Calculated properties

Ni(001) on CaWO4(001) (scheelite structure) | r²SCAN+rVV10 (remark: this method failed a lab check: a work of adhesion's change between two substrates) | work of interfacial separation per unit area: 1.21 J m⁻² | W_adh (upper limit 2 × metal surface energy): 1.21 J m⁻² | Young–Dupré contact angle: 126 degrees
neptunium monoselenide (NpSe) (Fm-3m) | LDA+SOC | mean density of states in a window of roughly ±0.2 eV centred on EF: 3.074 states/eV per atom | largest single-site spin moment (m_max): 2.939 μB | maximum absolute m_orb over all atomic sites: 3.112 μB [experiment: ordered moment 1.3 μB (for Np)]
VMoS4 (C2/m) | DFT-LDA (remark: doubtful: it includes the strain energy of another functional's geometry) | heat of formation: -1.22 eV atom⁻¹
MnPtPaO6 (C2/c) | r²SCAN | u_rms(Pa) along a at 298 K: 0.059 angstrom | root-mean-square displacement of protactinium atoms along b at 298 K: 0.058 angstrom | 298 K rms displacement ⟨u_c²⟩^(1/2) of protactinium atoms: 0.086 angstrom | u_rms(O) along a at 298 K: 0.078 angstrom | root-mean-square displacement of oxygen atoms along b at 298 K: 0.081 angstrom | 298 K rms displacement ⟨u_c²⟩^(1/2) of oxygen atoms: 0.084 angstrom
Cr2Rh9Zn (P4/mmm) | r²SCAN | Cr-3d N(EF) per eV per Cr atom: 1.15 | Rh-4d N(EF) per eV per Rh atom: 1.06 | Zn-3d N(EF) per eV per Zn atom: 0.037
Ge(SO3)2 (P2_1/c) | HSE | calculated Eg^dir: 5.09 eV | calculated electronic band gap Eg with SOC included: 5.07 eV
LiPrSn2 (Cmcm) | r²SCAN | average Bader charge of Li: 0.83 e | average Bader charge of Pr: 1.42 e | average Bader charge of Sn: -1.12 e
rutile magnesium difluoride (P4_2/mnm), -3% equibiaxial strain in (001) | CHGNet 0.3.0 (machine-learned potential) (remark: without LO-TO splitting) | ω_max(Γ): 478 1/cm [experiment: unstrained MgF2 (rutile, P42/mnm): highest zone-centre phonon 511.2 cm⁻¹ (single crystal, 300 K, Raman spectroscopy)]